Simulation summary

Formula & Space group & System & Functional & V/N [Å3/atom] & expt. \\
\hline
K3NaLi2(BO3)2 & C2 & - & GGA-PBE & 13.6 & - \\
Ru3TaB & Pm-3m & - & r²SCAN & 13.2 & - \\
LaSb & P4/mmm & - & r2SCAN+rVV10 & 30.0 & LaSb (Fm-3m): volume = 33.93 Å³/atom (diffraction) \\
LuWN3 & C2/c & - & r2SCAN+rVV10 & 13.9 & - \\
Bi4Sr3NaI2 & I4/mmm & - & rev-vdW-DF2 & 33.7 & - \\
MnCrVO6 & P-1 & - & r2SCAN+U & 11.3 & - \\
NaH2Se(SeH) & Cc & - & rev-vdW-DF2 & 19.4 & - \\
Al2TiGe & I4/mmm & - & r²SCAN & 15.5 & - \\
Ti2RbOTe2 & P4/mmm & non-spin-polarized & r2SCAN+rVV10 & 23.6 & - \\
NbP2 & P6/mmm & - & r2SCAN+D3(BJ) & 14.5 & - \\
AgKI2 & Pnma & - & r2SCAN+rVV10 & 37.3 & - \\
Sr2H2IBr & P4mm & - & r2SCAN+rVV10 & 23.6 & - \\
Ni6ZnO8 & Cmmm & - & r2SCAN+U & 9.6 & - \\
Be5Li & F-43m & - & r²SCAN & 8.9 & - \\
CaSrRu2O6 & Fm-3m & - & GGA-PBEsol & 11.7 & - \\
VBr3 & C2/c & - & HSE & 36.1 & - \\
FeHfSe & F-43m & - & GGA-PBE & 16.5 & - \\
MoTh2C2 & I4/mmm & - & r²SCAN & 19.1 & - \\
AlMnSi & P4/nmm & - & GGA-PBE & 14.0 & - \\
CuMo & P4/nmm & - & GGA-PBEsol & 13.7 & - \\
LaRu4Be4 & P42/n & - & r²SCAN & 14.0 & - \\
Ba2KIO6 & P21/c & - & r²SCAN & 16.3 & - \\
BiAuO3 & Pnma & - & r²SCAN & 14.7 & - \\
CaAg4SnTe4 & P-3m1 & - & HSEsol & 26.6 & - \\